At the DFT-PBEsol level, actinium(III) fluoride (space group Pmmn) (remark: without LO-TO splitting) shows a highest zone-center phonon of 406 cm⁻¹.
At the DFT-PBEsol level, CsAgCl2 (space group P4/nmm) shows a density of 4.31 g/cm³.
At the DFT-HSE06 level, K3VS4 (space group Pnma) shows a calculated least direct gap of 2.60 eV.
According to PBEsol, at 300 K with vibrations, Ba2Al6S11 (space group P1) has a volume at 300 K with vibrations by PBEsol of 23.07 Å³ per atom.
According to r²SCAN+rVV10, Lu2CdS4 (space group Fd-3m) has a density of 5.87 g/cm³, an energy above competing phases of -24 meV/atom and a cohesive energy of 5.18 eV/atom. As measured, it has a density of 5.85 g/cm³ (spinel).
According to DFT-PBEsol, HfTaCN (space group P3m1) (in the unit cell of HfZrCN) has a density of states within about 0.2 eV of the Fermi level of 0.202 states/eV per atom, a mean Fermi velocity of 4.648 10⁵ m/s, a Drude plasma energy (mean over directions) of 3.531 eV, a Drude plasma energy (in the basal plane) of 2.841 eV, a Drude plasma energy (along c) of 4.612 eV and a resistivity times mean free path, ρλ (mean over directions) of 21.84 10⁻¹⁶ Ω m².
According to DFT-r2SCAN, Ti2AlN MAX phase ((0001) biaxial strain, ε = +1%) has a resistivity from phonons at 300 K (in the basal plane) of 16.16 μΩ cm, a resistivity from phonons at 300 K (along c) of 24.55 μΩ cm, an electron-phonon coupling constant λ of 0.285 and an electrons' mean free path at 300 K of 8.110 nm. Experiment gives unstrained Ti2AlN (211 MAX phase, P63/mmc) a resistivity of 34.3 μΩ cm (300 K, sample b, residual resistivity ratio 2.8). Experiment gives unstrained Ti2AlN (MAX phase, P63/mmc) a resistivity of 35.002 μΩ cm (polycrystal, conductivity of a pellet).
According to PBE0, zinc-blende Si0.5Ge0.5 ((001) biaxial strain, ε = -0.5%) has a calculated smallest direct gap of 3.474 eV.
At the G0W0 from HSE06 level, La(BrO)(CO3) (space group Amm2) shows a least direct gap by G0W0 from HSE06 of 5.40 eV and an excess of the least direct gap over the band gap by G0W0 from HSE06 of 0.09 eV.
At the DD-r²SCANH with spin-orbit coupling level, CsTlAg2Te2 (space group P-3m1) shows a calculated band gap of 1.1 eV.
According to r²SCAN+rVV10, calcite-type aluminium orthoborate has a highest vibration at Γ, without the longitudinal shift of 1268 cm⁻¹, a strongest Raman line between 120 and 400 cm⁻¹ of 326 cm⁻¹, a scattering efficiency of the strongest Raman line between 120 and 400 cm⁻¹ of 0.5 10⁻⁹ per cm and steradian, a scattering efficiency of all the Raman lines between 120 and 400 cm⁻¹, longitudinal ones aside of 0.5 10⁻⁹ per cm and steradian and a share of the strongest Raman line between 120 and 400 cm⁻¹ in the spectrum's area of 3 %.
According to PET-MAD-S 1.6 (machine-learned potential), RuIrPtCu (space group P3m1) has a lowest optical phonon at the zone centre (negative if imaginary) of 57.30 cm⁻¹.
At the DFT-r2SCAN level, Sr2TaReO6 (space group Fm-3m) shows a volume of 13 Å³ per atom.
At the r²SCAN+rVV10 level, Pt5AgP (space group P4/mmm) shows a magnetic moment of 0.0 μB per atom.
At the DFT-r2SCAN level, Tl3AsS4 (space group R3m) shows a calculated band gap of 1.6 eV. Experiment gives Tl3AsS4 (Pnma) a band gap of 1.8 eV.
According to PBE+D3(BJ), a sheet of WMo2S6 (space group Cm) (1 layer) has a cleavage energy of 0.5 J/m².
According to DFT-PBEsol, pyrite-type magnesium ditelluride has a shear modulus (Hill average) of 23.43 GPa, a Young's modulus (Hill average) of 59.36 GPa, an elastic constant C11 of 74.22 GPa, an elastic constant C12 of 26.61 GPa and an elastic constant C44 of 23.18 GPa.
According to r²SCAN+rVV10, Na2GeP2Se6 (space group P312) has a volume of 25 Å³ per atom.
At the mBJ level, a neutral Cd vacancy in PbCdSe2 (space group R-3m) (28-atom cell) shows a calculated widest gap near the Fermi level of 1.294 eV and a calculated gap between filled and empty levels of 0.000 eV.
At the DFT (LDA) level, WC-type MoN (space group P-6m2) shows a depth of absorption at 30.4 nm by TDDFT of 6.9 nm, a depth of absorption at 58.4 nm by TDDFT of 5.0 nm, a reflectance at 30.4 nm by TDDFT of 2.91 % and a reflectance at 58.4 nm by TDDFT of 25.5 %.
According to GW (G0W0 from r²SCAN), KAsH2 (space group C2) (start: r²SCAN) has a calculated band gap of 4.2 eV.
At the AM05 level, CsCl-type YAu shows a volume of 22 Å³ per atom. In experiments on YAu (Pm-3m), the volume is 22.54 Å³/atom (diffraction).
At the r²SCAN+rVV10 level, Ra2P2Se6 (space group P2_1/c) shows a calculated band gap of 2.4 eV.
At the r²SCAN+rVV10 level, Ga2Nb3Br9 (space group C2/m) shows a magnetic moment of 0.0 μB per atom.
According to a calculation of effective masses (r²SCAN on HSE06's structure, without spin-orbit coupling), Li2CaO2 (space group P-3m1) has a mean hole mass of 1.87 mₑ, a density-of-states mass of the electrons of 2.24 mₑ, an electron mass in the lightest direction of 0.66 mₑ, an electron mass in the heaviest direction of 2.35 mₑ, an electrons' distance to the next band at their edge of 2.95 eV and a density-of-states mass of the holes of 3.65 mₑ.
According to DFT-HSE06, LiVN2 (space group Pna2_1) has a volume of 11 Å³ per atom.
At the DFT-HSE06 level, Li5SbO5 (space group C2/m) shows a formation energy of -1.9 eV per atom.
According to DFT-r2SCAN, Y2TlGe2 (space group P4/mbm) (wavelength: 390, thickness: 10) has a least plasma energy over polarisations of 3.40 eV, a reflectance at 390 nm of 54 %, a plasmonic quality −ε1/ε2 at 390 nm of 0.19, a lightness L* of 78, a redness a* of 0.00 and a yellowness b* of 4.
According to DFT-PBEsol, CdI2-type palladium ditelluride (under an applied pressure of 1 GPa) has an elastic constant C13 of 54.78 GPa, an elastic constant C33 of 91.38 GPa, an elastic constant C44 of 38.54 GPa, a Poisson's ratio (Hill average) of 0.309, a longitudinal speed of sound in a polycrystal of 3.764 km/s and a transverse speed of sound in a polycrystal of 1.979 km/s.
According to optB88-vdW, WC-type niobium(III) nitride (space group P-6m2) has a lowest optical phonon at the zone centre (negative if imaginary) of 501.1 cm⁻¹.
According to PBE+D4, hcp elemental cadmium (under an applied pressure of 3 GPa) has a lowest optical phonon at the zone centre (negative if imaginary) of 48.47 cm⁻¹.
At the DFT-PBEsol level, half-Heusler lithium zinc phosphide (under an applied pressure of 3 GPa) shows a calculated band gap of 1.1 eV. In the lab, LiZnP (F-43m) at ambient pressure shows a band gap of 2.04 eV (direct).